Formula, Space group, Case, experiment, Theory, Electron-phonon resistivity at 300 K [μΩ-cm]
orthorhombic Ca₂Pt₂Cd, Immm, -, -, DFT-r2SCAN, 11
trigonal Nb₂TiC₃, P3̄m1, -, -, DFT-r2SCAN, 23
tetragonal ditantalum silicide (Ta₂Si), I4/mcm, +3% biaxial strain parallel to (110), unstrained Ta2Si (I4/mcm): resistivity = 124 μΩ cm (293 K), DFT-r2SCAN, 46
tetragonal BaRuHgGe, P4/nmm, -, -, DFT-r2SCAN, 61
rutile-type ruthenium(IV) oxide, -, [001] axis strained uniaxially by -0.5%, unstrained RuO2 (P42/mnm): resistivity = 28 μΩ cm (295 K), DFT-PBEsol, 43
LiRh2Sn, Fm-3m, -, -, DFT-PBEsol, 4
tetragonal KAuZn, P4/nmm, -, -, DFT-PBEsol, 22
rhombohedral Li₃Zn₂, R3̄m, -, -, DFT-PBEsol, 14
Y2MgH2, I4/mmm, -, -, DFT-r2SCAN, 25
NiAs-type palladium monotelluride, -, [0001] axis strained uniaxially by -3.6%, "unstrained PdTe (NiAs-type hexagonal, P63/mmc): resistivity = 61.7 μΩ cm (single crystal, 300 K, four-probe resistivity)", DFT-PBEsol, 20
titanium tin carbide MAX phase, -, -, -, DFT-PBEsol, 13
hexagonal nickel(II) sulfide, -, -, -, DFT-r2SCAN, 43
orthorhombic LaThB₂N₂, Amm2, -, -, DFT-r2SCAN, 14
hexagonal Nb₂BAs, P6₃/mmc, -, -, DFT-PBEsol, 26
cubic CaRuH₃, Pm3̄m, -, -, DFT-r2SCAN, 2
orthorhombic Li₂AlZn, Pmma, 2/2 superlattice, -, DFT-PBEsol, 7
trigonal LaAl₂Ge₂, P3̄m1, -, -, DFT-PBEsol, 22
L12 scandium trialuminide, Pm3̄m, -, -, DFT-PBEsol, 6
WNiP2, P63/mmc, -, -, DFT-r2SCAN, 22
trigonal TaNbC₂, P3̄m1, -, -, DFT-r2SCAN, 31
trigonal AgCuAl, P3m1, in the unit cell of NiCuAl, -, DFT-PBEsol, 4
tetragonal vanadium diantimonide (VSb₂), I4/mcm, -, -, DFT-r2SCAN, 55